orthorhombic CoB (space group Cmcm) was studied in PBE, where its atomic volume equals 7.8 Å^3/atom. Experimentally, CoB (Pnma) has a volume of 7.86 Å³/atom (diffraction).